Computed values

NV⁻ (cap: Ge+Ge) in 3C-SiC (¹³C: 0.9%, ²⁹Si: 4.7%) at strain ε = (0, +0.6, 0)% / VASP (HSE06) and PyCCE / average number of nuclear-spin memories per center 0.540 / inhomogeneous dephasing time T2* 2.47 µs / Hahn-echo coherence time T2 1.44 ms
BiSbSe2I2 (space group Pmn2_1), P_Se center (next to 1 Bi and 2 Sb), sublattice concentration 1/8 / PBE+D3(BJ) / net magnetic moment of the simulation cell (spin only) 0.901 Bohr magnetons / highest spin magnetic moment among all atomic sites 0.114 Bohr magnetons
A-La2O3(0001), d_slab = 12.1 Å / PBEsol / surface EA 1.54 eV [observed: La2O3 (P-3m1): surface electron affinity 1.9 eV]
Gd2Ru2O7 (space group I41/amd) / PBE+U / highest spin magnetic moment among all atomic sites 6.830 Bohr magnetons
Sc5Rh3S12 (space group R-3) / r2SCAN / magnetization M 0.00 μB/atom
Zn2SiO4 (space group R-3) / r2SCAN / electronic contribution to the dielectric constant 2.97
α-CsPbI3 (space group Pm-3m) / r2SCAN+rVV10 (remark: without LO-TO splitting) / maximum zone-center phonon frequency (no LO-TO splitting) 85 cm^-1
Hf2NbWN2 (space group P4mm) / r2SCAN / formation energy -1.22 eV/atom
hexagonal NiS / PBEsol / unit-cell edge length a 3.406 angstrom / unit-cell edge length c 5.072 angstrom / mass per unit volume 5.915 g/cc / nearest-neighbor distance averaged over all atoms 2.340 angstrom / shortest S nearest-neighbour distance 2.340 angstrom / longest S–neighbour distance in the first coordination sphere 2.340 angstrom [observed: a = 3.42, c = 5.3 Å (β, B8), density 5.5 g/cm³ (NiAs type)]
AgRuF6 (space group R-3) / r2SCAN / mass per unit volume 4.57 g/cc / cohesive energy (E_coh) 3.65 eV/atom
AuInSn (space group P4/nmm) / PBEsol / lowest zone-center optical phonon frequency (negative if imaginary) 43.74 cm^-1
CsCu3CdF12 (space group P2_13) / r2SCAN / mass per unit volume 3.92 g/cc / E_hull (compound itself excluded from the hull) 16 meV atom⁻¹ / cohesive energy (E_coh) 3.40 eV/atom
Cs2MnFeCl6 (space group C2/m) / r2SCAN+U / site magnetic moment (max.) 4.47 Bohr magnetons / magnetization 0.21 T / ferromagnetic stabilization energy relative to the lowest competing magnetic order -21 meV per magnetic atom
SnGeSi2O8 (space group Pm) / PBE0@PBE / theoretical E_gap 5.04 eV
Ta2MoRh (space group Fm-3m) / the learned potential PET-MAD, at its own relaxed structure and not DFT's / atomic volume predicted by a machine-learning interatomic potential 16.11 Å³/atom / formation energy predicted by a machine-learning potential -0.381 eV/atom / energy relative to competing phases (MLIP) -81 meV atom⁻¹
BaMgScF7 (space group Amm2) / r2SCAN, of the electrons alone, at long wavelengths / index of refraction (n) 1.522 / refractive index anisotropy (Δn) 0.038
LiAlO2 (space group P6_3mc) / DD-r2SCANH / theoretical E_gap 10.69 eV
ScNiGe (space group Pnma) / r2SCAN / volume per atom 15.4 Å³/atom
CaNiAu2 (space group Cmcm) / r2SCAN / avg. imaginary dielectric constant from band-to-band transitions (800–2500 nm) 28.5 / mean absorption cross section per unit volume of a small sphere in water at wavelengths from 700 to 1350 nm 5.9 μm² per μm³ / mean absorption cross section per unit volume of a small sphere in water at wavelengths from 400 to 700 nm 18.9 μm² per μm³
CsSi4(SeH)3Se7 (space group R3) / r2SCAN / volume per atom 32.0 Å³/atom
CsCl-type ZrOs / r2SCAN (remark: without LO-TO splitting) / maximum zone-center phonon frequency (no LO-TO splitting) 184 cm^-1
CsBa2NpO6 (space group Pc), spin-unpolarized / r2SCAN / mass per unit volume 6.49 g/cc / cohesive energy (E_coh) 5.45 eV/atom
TiPtAl2 (space group P3m1) / PBEsol / theoretical E_gap 0.00 eV
Ta2VMoC2 (space group P3m1) / MACE-MPA-0 (machine-learned potential) / volume per atom 12.8 Å³/atom
Mn4Co15Ga4Al14 (space group R-3m) / r2SCAN / mass per unit volume 6.65 g/cc / E_hull (compound itself excluded from the hull) 91 meV atom⁻¹ / cohesive energy (E_coh) 4.30 eV/atom / N(EF) 0.40 per eV per atom
AlSb2Te2BrCl4 (space group C2/c) / HSE06 / theoretical E_gap 1.16 eV
CrGeO4 (space group Pmn2_1) / r2SCAN+U (remark: the magnetic order is undecided) / site magnetic moment (max.) 1.93 Bohr magnetons / magnetization 0.41 T / magnitude of the spin polarization at the Fermi level 100 % / ferromagnetic stabilization energy relative to the lowest competing magnetic order 0.0 meV per magnetic atom
Be3WN4 (space group P-43m) / r2SCAN / formation energy -0.95 eV/atom
fluorite-type SrCl2 (space group Fm-3m), at 3 GPa / revPBE+D3 / volume per atom 27.5 Å³/atom [observed: SrCl2 (Fm-3m) at ambient pressure: volume 28.23 Å³/atom (diffraction)]
CrPtSb (space group F-43m) / r2SCAN / volume per atom 20.0 Å³/atom
Fe2Ga2S5 (space group P-3m1) / r2SCAN+rVV10 (remark: or more) / largest principal effective mass of holes 50 m0
CrSCl (space group Pmmn), start: r²SCAN / G0W0 from r2SCAN / G₀W₀(r²SCAN) bandgap 1.91 eV / smallest same-spin direct gap from G0W0 on top of r²SCAN 2.00 eV / spin splitting of the conduction band edge (r2SCAN+G0W0) 0.92 eV / spin splitting ΔE_VBM (G₀W₀/r²SCAN) 0.56 eV